Calculated properties

Formula, Symmetry, measured, Theory, Result
La8Au2In, C2/m, -, DFT-r2SCAN, formation energy relative to the convex hull 28 meV per atom; cohesion energy 4.16 eV atom⁻¹; density of states at the Fermi energy 0.83 per eV per atom; bare electronic specific heat coefficient γ 21.4 mJ/(mol K²); mass density 7.61 g/cm³; SOC-corrected formation energy -0.473 eV atom⁻¹
BiAsSe, Pnma, -, r2SCAN+rVV10, formation energy relative to the convex hull 62 meV per atom; cohesion energy 2.96 eV atom⁻¹; density of states at the Fermi energy 0.019 per eV per atom; bare electronic specific heat coefficient γ 0.15 mJ/(mol K²); mass density 7.60 g/cm³; SOC-corrected formation energy -0.136 eV atom⁻¹
VCrGa, C2/m, -, DFT-r2SCAN, formation energy relative to the convex hull 98 meV per atom; cohesion energy 3.78 eV atom⁻¹; density of states at the Fermi energy 0.38 per eV per atom; bare electronic specific heat coefficient γ 2.67 mJ/(mol K²); mass density 7.13 g/cm³
Zr5Co2Rh, I4/mcm, -, DFT-r2SCAN, formation energy relative to the convex hull 73 meV per atom; cohesion energy 5.73 eV atom⁻¹; density of states at the Fermi energy 1.00 per eV per atom; bare electronic specific heat coefficient γ 18.80 mJ/(mol K²); mass density 7.65 g/cm³
YCu6Al5, Fddd, -, DFT-r2SCAN, formation energy relative to the convex hull 0.0 meV per atom; cohesion energy 4.20 eV atom⁻¹; density of states at the Fermi energy 0.18 per eV per atom; bare electronic specific heat coefficient γ 5.2 mJ/(mol K²); mass density 5.88 g/cm³
ordered Ba0.5Sr0.5MgSn, P-3m1, -, DFT-r2SCAN, formation energy relative to the convex hull 57 meV per atom; cohesion energy 2.92 eV atom⁻¹; density of states at the Fermi energy 0.10 per eV per atom; bare electronic specific heat coefficient γ 0.69 mJ/(mol K²); mass density 4.39 g/cm³; SOC-corrected formation energy -0.628 eV atom⁻¹
SrPtP, P2_13, -, DFT-r2SCAN, formation energy relative to the convex hull 0.0 meV per atom; cohesion energy 4.88 eV atom⁻¹; density of states at the Fermi energy 0.23 per eV per atom; bare electronic specific heat coefficient γ 1.59 mJ/(mol K²); mass density 7.96 g/cm³; SOC-corrected formation energy -1.244 eV atom⁻¹
Sc3ZrSn2, P-4m2, -, DFT-r2SCAN, formation energy relative to the convex hull 28 meV per atom; cohesion energy 4.68 eV atom⁻¹; density of states at the Fermi energy 0.27 per eV per atom; bare electronic specific heat coefficient γ 3.78 mJ/(mol K²); mass density 5.39 g/cm³; SOC-corrected formation energy -0.633 eV atom⁻¹
Mg13Ir, C2/m, -, DFT-r2SCAN, formation energy relative to the convex hull 6 meV per atom; cohesion energy 2.21 eV atom⁻¹; density of states at the Fermi energy 0.31 per eV per atom; bare electronic specific heat coefficient γ 10.1 mJ/(mol K²); mass density 2.87 g/cm³; SOC-corrected formation energy -0.109 eV atom⁻¹
Sr2CrPt3As4, P-4m2, -, DFT-r2SCAN, formation energy relative to the convex hull 78 meV per atom; cohesion energy 4.39 eV atom⁻¹; density of states at the Fermi energy 0.28 per eV per atom; bare electronic specific heat coefficient γ 6.7 mJ/(mol K²); mass density 9.21 g/cm³; SOC-corrected formation energy -0.812 eV atom⁻¹
ScMn6Ge6, Immm, -, DFT-r2SCAN, formation energy relative to the convex hull 20 meV per atom; cohesion energy 3.86 eV atom⁻¹; density of states at the Fermi energy 0.40 per eV per atom; bare electronic specific heat coefficient γ 12.1 mJ/(mol K²); mass density 7.33 g/cm³
Ca3Ir4Ge4, Immm, "Ca3Ir4Ge4 (I-43m): Sommerfeld coefficient = 25 mJ/(mol K²) (roughly, at low temperatures, from the heat capacity, on a polycrystal)", DFT-r2SCAN, formation energy relative to the convex hull 44 meV per atom; cohesion energy 5.27 eV atom⁻¹; density of states at the Fermi energy 0.39 per eV per atom; bare electronic specific heat coefficient γ 10.1 mJ/(mol K²); mass density 9.10 g/cm³; SOC-corrected formation energy -0.684 eV atom⁻¹
Nb5SnGe2, I4/mcm, -, DFT-r2SCAN, formation energy relative to the convex hull 0.0 meV per atom; cohesion energy 5.84 eV atom⁻¹; density of states at the Fermi energy 0.47 per eV per atom; bare electronic specific heat coefficient γ 8.88 mJ/(mol K²); mass density 8.56 g/cm³; SOC-corrected formation energy -0.447 eV atom⁻¹
Sr3Ge4, Immm, -, DFT-r2SCAN, formation energy relative to the convex hull 43 meV per atom; cohesion energy 3.60 eV atom⁻¹; density of states at the Fermi energy 0.40 per eV per atom; bare electronic specific heat coefficient γ 6.65 mJ/(mol K²); mass density 4.80 g/cm³
La2CuAu, Amm2, -, DFT-r2SCAN, formation energy relative to the convex hull 19 meV per atom; cohesion energy 4.31 eV atom⁻¹; density of states at the Fermi energy 0.63 per eV per atom; bare electronic specific heat coefficient γ 6.00 mJ/(mol K²); mass density 8.41 g/cm³; SOC-corrected formation energy -0.535 eV atom⁻¹
Y2NiGe6, Amm2, -, DFT-r2SCAN, formation energy relative to the convex hull 24 meV per atom; cohesion energy 4.56 eV atom⁻¹; density of states at the Fermi energy 0.22 per eV per atom; bare electronic specific heat coefficient γ 4.68 mJ/(mol K²); mass density 6.49 g/cm³
Sc6CrRh5, Immm, -, DFT-r2SCAN, formation energy relative to the convex hull 20 meV per atom; cohesion energy 5.45 eV atom⁻¹; density of states at the Fermi energy 0.26 per eV per atom; bare electronic specific heat coefficient γ 7.4 mJ/(mol K²); mass density 6.84 g/cm³
Tl3ScPa2Te6, C2/m, -, r2SCAN+rVV10, formation energy relative to the convex hull 45 meV per atom; cohesion energy 4.18 eV atom⁻¹; density of states at the Fermi energy 0.49 per eV per atom; bare electronic specific heat coefficient γ 13.9 mJ/(mol K²); mass density 7.88 g/cm³; SOC-corrected formation energy -0.805 eV atom⁻¹
CuNiCr4Se8, F-43m, -, DFT-r2SCAN, formation energy relative to the convex hull 2 meV per atom; cohesion energy 3.75 eV atom⁻¹; density of states at the Fermi energy 0.36 per eV per atom; bare electronic specific heat coefficient γ 12.0 mJ/(mol K²); mass density 5.74 g/cm³
YHfPt6, P4/mmm, -, DFT-r2SCAN, formation energy relative to the convex hull 0.0 meV per atom; cohesion energy 6.69 eV atom⁻¹; density of states at the Fermi energy 0.40 per eV per atom; bare electronic specific heat coefficient γ 7.60 mJ/(mol K²); mass density 17.97 g/cm³; SOC-corrected formation energy -1.087 eV atom⁻¹
Hf2NiPt5, Pbam, -, DFT-r2SCAN, formation energy relative to the convex hull 3 meV per atom; cohesion energy 6.78 eV atom⁻¹; density of states at the Fermi energy 0.06 per eV per atom; bare electronic specific heat coefficient γ 1.20 mJ/(mol K²); mass density 18.55 g/cm³; SOC-corrected formation energy -1.035 eV atom⁻¹
BaPdSb, P-6m2, -, r2SCAN+rVV10, formation energy relative to the convex hull 0.0 meV per atom; cohesion energy 4.18 eV atom⁻¹; density of states at the Fermi energy 0.55 per eV per atom; bare electronic specific heat coefficient γ 3.90 mJ/(mol K²); mass density 6.82 g/cm³; SOC-corrected formation energy -1.017 eV atom⁻¹
Cs2AcPaS4, P2/m, -, r2SCAN+rVV10, formation energy relative to the convex hull 48 meV per atom; cohesion energy 4.99 eV atom⁻¹; density of states at the Fermi energy 0.51 per eV per atom; bare electronic specific heat coefficient γ 9.68 mJ/(mol K²); mass density 5.53 g/cm³; SOC-corrected formation energy -1.916 eV atom⁻¹
ZrAuIn, P6_3/mmc, -, DFT-r2SCAN, formation energy relative to the convex hull 111 meV per atom; cohesion energy 4.34 eV atom⁻¹; density of states at the Fermi energy 0.71 per eV per atom; bare electronic specific heat coefficient γ 5.01 mJ/(mol K²); mass density 11.07 g/cm³; SOC-corrected formation energy -0.529 eV atom⁻¹